[r2SCAN meta-GGA] rhombohedral tungsten oxide (WO3) [R3c, rhombohedral]: formation enthalpy = -2.30 eV/atom; vs observed: WO3 (P21/c): formation enthalpy -201.45 kcal/mol (298 K, yellow form)
[revPBE+D3(BJ)] InAlN2 [R3m], -1.5% biaxial strain in the (0001) plane: conduction-band effective mass = 0.15 m_e
[r2SCAN meta-GGA] tetragonal intermetallic ZnAl [P4/mmm, tetragonal]: imaginary part of the interband dielectric function averaged over 800–2500 nm = 14.5, mean absorption cross section per unit volume of a small sphere in water at wavelengths from 700 to 1350 nm = 0.8 μm² per μm³, mean absorption cross section per unit volume of a small sphere in water at wavelengths from 400 to 700 nm = 5.2 μm² per μm³
[GGA-PBEsol] hexagonal lithium nickel nitride (Li2NiN) [P6/mmm, hexagonal]: crystallographic density D_x = 3.38 g/cm^3, DOS(E_F) = 0.32 per eV per atom
[GGA-PBE] hexagonal SrTeO3 [P6_3mc, hexagonal]: mean atomic volume = 22.8 Å³ per atom; vs observed: SrTeO3 (C2): volume 17.89 Å³/atom (295 K, diffraction)
[r²SCAN+rVV10] beta-NaN3 (01-12): surface ionization potential = 5.47 eV
[r2SCAN meta-GGA] monoclinic KTcO(AsO4) [C2/c, monoclinic]: largest site-resolved magnetic moment = 1.37 μ_B, spontaneous magnetization = 0.00 T, energy advantage of parallel spin alignment over the best alternative arrangement = -364 meV per magnetic atom
[GGA-PBE] cubic intermetallic ScAu [Pm-3m, cubic]: compression modulus = 105 GPa